[r2SCAN+rVV10] TlSn₂Br₅ (space group I4/mcm), (001) face, top layer a half-occupied layer of Tl, then 2 Br: azimuthally averaged tensile surface stress = -0.1 N/m
[DFT-PBEsol] Al₂SeS (space group P2/m): Debye temperature Θ_D from the average sound velocity = 252.1 K
[GAM] FeIr₄In₃ (space group P4/mmm), biaxial ε_∥ = -1.2%, (001) plane (remark: doubtful: it relaxed to a cell whose proportions differ from the given one's by over 8%): computed band gap = 0.0 eV
[r2SCAN+rVV10 with HSE06 band edges] C16H6O8Pb2 (space group C2/m), C vacancy, site 4i at 0.2 0 0.66 (remark: further charges may be stable): E_ZPL (hole capture, initial charge -1) = 2.83 eV, relaxation energy E_rel (hole capture, initial charge -1) = 1.01 eV, peak emission energy E_em for hole capture at charge -1 (if radiative) = 1.82 eV, PL band width W(300 K) for hole capture by the -1 state = 0.66 eV
[DFT-r2SCAN] ScNiPdSn (space group F-43m): reflectance at 450 nm = 40 %, reflectance at 550 nm = 40 %, reflectance at 633 nm = 52 %, reflectance at 650 nm = 54 %
[r2SCAN+rVV10] Pb₀.₄₈₆Sr₀.₅₁₄Te (space group Fm-3m), random alloy: volume per atom = 36 Å³/atom
[r2SCAN + spin-orbit coupling] C₅H₁₂N₈O₈ (space group I-4): energy separation of the spin-split valence bands = 1 meV, conduction-electron spin splitting = 0.00 meV
[DFT-r2SCAN] CrFeB (space group Ima2): bulk modulus B_0 = 211 GPa
[DFT-HSE06] Bi2Sn3Te6 (space group R3m): computed band gap = 0.0 eV
[DFT-r2SCAN] RbAgCdS₂ (space group Cmme): band gap E_g neglecting spin-orbit coupling (r2SCAN) = 2.21 eV
[SCAN+rVV10] BiInS₃ (space group R3m), same cell size and shape as BiInSe₃ (remark: doubtful): harmonic mean of the directional hole effective masses = 1.060 m0
[DFT-r2SCAN] CaLa2Pd4Ga3 (space group P-4m2): color coordinate L* = 75, CIELAB red-green coordinate a* = -3, b* coordinate in CIELAB colour space = 8, CIELAB chroma C* = 9
[DFT-r2SCAN] Pt₃Bi₂ (space group Ibam): real part of the dielectric function at 633 nm = -4.0, imaginary part of the dielectric function at 633 nm = 19
[DFT-r2SCAN] CaNi₄B₄ (space group P4₂/n): unscreened plasma energy of the conduction electrons = 3.82 eV, minimum unscreened plasma energy over polarizations = 3.56 eV, lowest plasmon energy ħω_pl = 18.08 eV, Q_LSP (−ε′/ε″) at 633 nm = 0.06, total solar absorptance of an opaque surface = 43 %, visible transmittance T_vis at a film thickness of 10 nm = 32 %
[DFT-r2SCAN] LiBaPO4 (space group P31c), at 300 K: frequency at which the normalised accumulated lattice thermal conductivity reaches 50% = 61 1/cm, frequency at which the normalised accumulated lattice thermal conductivity reaches 90% = 236 1/cm
[DFT-r2SCAN] Gd₃WO₆(BO₃) (space group P6₃): phonon free energy at 50 K = 75 meV/atom, phonon free energy at 100 K = 73 meV/atom, phonon free energy at 200 K = 63 meV/atom, phonon free energy at 298 K = 46 meV/atom, phonon free energy at 600 K = -41 meV/atom, phonon free energy at 1000 K = -210 meV/atom
[DFT-r2SCAN] Mn₃RhSi (space group P2₁3): largest local moment = 3.83 μB, spontaneous magnetization = 0.57 T, modulus of the electron spin polarization P(E_F) = 35 %, ferromagnetic stabilization energy relative to the lowest competing magnetic order = -78 meV per magnetic atom
[r2SCAN+rVV10] CsRbPo₄ (space group P4/mmm): reflectance at 450 nm = 69 %, reflectance at 550 nm = 69 %, reflectance at 633 nm = 69 %, reflectance at 650 nm = 69 %
[r2SCAN+DMFT at 600 K with a fixed double counting] MoMn2GeC (space group Cmcm), double counting: fixed, bands: r2scan, kelvin: 600: smaller of the magnetic-ion shares of the valence and conduction band edge states in DMFT, taken as 0 when no gap exists or a wide band sets it = 0.00 %
[DFT-r2SCAN] Tm5S7 (space group C2/m): Tm 5d PDOS at E_F (states/eV/Tm atom) = 0.22, S 3p PDOS at E_F (states/eV/S atom) = 0.020
[r2SCAN+rVV10] GaTh₄Se₃ (space group Pm-3m): unscreened plasma energy of the conduction electrons = 4.00 eV, lowest plasmon energy ħω_pl = 13.73 eV, Q_LSP (−ε′/ε″) at 633 nm = 0.25, total solar absorptance of an opaque surface = 43 %, visible transmittance T_vis at a film thickness of 10 nm = 41 %, average interband ε₂ between 800 and 2500 nm = 32
[r2SCAN+rVV10] Cs2BaHgSb2 (space group Pmc21): volume per atom = 41 Å³/atom
[DFT-r2SCAN] LiTb₂CuO₂Se₂ (space group P-4m2): electron density-of-states effective mass = 0.61 m0, N_C (300 K) = 1.2e+19 cm⁻³, energy difference between the first and second conduction bands = 0.05 eV, hole effective mass = 1.0 m0, hole density-of-states effective mass = 2.9 m0, effective density of states in the valence band at 300 K = 1.2e+20 cm⁻³
[DFT-r2SCAN] Cu₁₃Au₂ (space group P-1): Cu 3d PDOS at E_F (states/eV/Cu atom) = 0.096, Au 5d PDOS at E_F (states/eV/Au atom) = 0.083
[DFT-PBEsol] LaScPt₂Zn (space group I-4m2), biaxial ε_∥ = -1.5%, (001) plane: lowest optical-branch frequency at the BZ center (negative for an imaginary mode) = 72.97 1/cm
[r2SCAN+D3(BJ)-ATM] Sr2CdAs2 (space group Cmc21), (100) surface, 4.4 Å film: specific surface energy = 0.9 J m-2
[WC] NbCo₃ (space group I4/mmm): net magnetic moment μ = 0.5 μB/atom; vs experimental value: NbCo3 (C15, Fd-3m): saturation moment per atom 0.128 μB
[DFT-r2SCAN] Sr2P2Se6 (space group P21/c): volume per atom = 27 Å³/atom; vs experimental value: volume 26.68 Å³/atom (diffraction)
[DFT-r2SCAN] lithium niobite (LiNbO₂): dimensionless Fröhlich hole–LO-phonon coupling strength = 0.80, dimensionless Fröhlich coupling strength for conduction electrons = 1.5
[r2SCAN + spin-orbit coupling] MgTiCoNi (space group F-43m): m_orb(Co) for M ∥ c = 0.043 μB, m_orb(Ni) for M ∥ c = 0.020 μB, orbital moment of Co for a-axis magnetisation = 0.044 μB, orbital moment of Ni for a-axis magnetisation = 0.009 μB
[DFT-r2SCAN] ThAu2InAl (space group Pnma), (001) surface (remark: on (001), N next to Th, H to Au and Th): kinetic barrier to dissociation of surface-bound NH₃ with the r2SCAN meta-GGA = 0.75 eV, final-state energy for NH₃ dissociation onto adjacent sites (r2SCAN) = -1.63 eV, r²SCAN transition state energy for dissociative chemisorption of NH₃ = -0.48 eV
[DFT-r2SCAN] Sc₃ZrP₃ (space group P2₁3): density of states at the Fermi level = 0.72 per eV per atom